Simulation summary

1. ferroelectric CsH2PO4: r2SCAN calculated density 3.25 g cm⁻³, ΔE vs. competing phases -16 meV per atom, crystal binding energy relative to isolated atoms 4.48 eV/atom [experiment: CsH2PO4 (monoclinic, P21/m): density = 3.2 g/cm³]
2. URh2GaSi [P4/nmm]: r2SCAN calculated density 10.52 g cm⁻³, ΔE vs. competing phases -2 meV per atom, crystal binding energy relative to isolated atoms 5.61 eV/atom, density of states at the Fermi energy 0.63 per eV per atom
3. K3MnO4 [I-42m]: r²SCAN+U calculated density 2.68 g cm⁻³, ΔE vs. competing phases 67 meV per atom [experiment: K3MnO4 (phase not stated): density = 2.78 g/cm³]
4. Cs3As [Fm-3m]: r2SCAN calculated density 4.54 g cm⁻³, ΔE vs. competing phases 27 meV per atom, crystal binding energy relative to isolated atoms 1.62 eV/atom
5. AcTcSi [P4/nmm]: r2SCAN calculated density 8.25 g cm⁻³, ΔE vs. competing phases 1 meV per atom, crystal binding energy relative to isolated atoms 5.35 eV/atom, density of states at the Fermi energy 0.70 per eV per atom
6. LiCaPb [P-6m2]: PBE calculated density 5.36 g cm⁻³, ΔE vs. competing phases -22 meV per atom, crystal binding energy relative to isolated atoms 2.63 eV/atom, density of states at the Fermi energy 0.36 per eV per atom
7. LiCuFe4O8 [R3m]: r2SCAN calculated density 4.85 g cm⁻³, ΔE vs. competing phases 55 meV per atom, crystal binding energy relative to isolated atoms 4.87 eV/atom, density of states at the Fermi energy 0.06 per eV per atom
8. Fe3SiO5 [C2/m]: r²SCAN+U calculated density 4.83 g cm⁻³
9. CaLaOs4Si4 [P4/mmm]: r²SCAN+rVV10 calculated density 10.08 g cm⁻³, ΔE vs. competing phases 8 meV per atom, crystal binding energy relative to isolated atoms 6.66 eV/atom, density of states at the Fermi energy 0.56 per eV per atom
10. NbWC [R3m]: r2SCAN calculated density 12.09 g cm⁻³, ΔE vs. competing phases 232 meV per atom, crystal binding energy relative to isolated atoms 7.55 eV/atom, density of states at the Fermi energy 0.55 per eV per atom
11. Heusler HfPd2Al [Fm-3m]: PBEsol calculated density 10.87 g cm⁻³, mean nearest-neighbour (NN) spacing 2.749 Å, unit cell dimension a 6.347 Å, avg. NN distance at the Pd site (8 neighbors) 2.749 Å [experiment: a = 6.373 Å (polycrystal, powder X-ray diffraction)]
12. SnGeSeS [P6_3mc]: r²SCAN+rVV10 calculated density 4.93 g cm⁻³, ΔE vs. competing phases 104 meV per atom, crystal binding energy relative to isolated atoms 3.61 eV/atom, density of states at the Fermi energy 0.06 per eV per atom
13. ZrPtGe [F-43m]: PBE calculated density 9.98 g cm⁻³, ΔE vs. competing phases -158 meV per atom, crystal binding energy relative to isolated atoms 6.16 eV/atom
14. KAgCrO4 [Cmcm], no spin: r²SCAN+U calculated density 4.07 g cm⁻³
15. Pt4Be3 [I4/mmm]: r2SCAN calculated density 16.09 g cm⁻³, ΔE vs. competing phases 10 meV per atom, crystal binding energy relative to isolated atoms 5.59 eV/atom, density of states at the Fermi energy 0.23 per eV per atom
16. CsHg3As2 [P-3m1]: r2SCAN calculated density 7.70 g cm⁻³, density of states at the Fermi energy 0.54 per eV per atom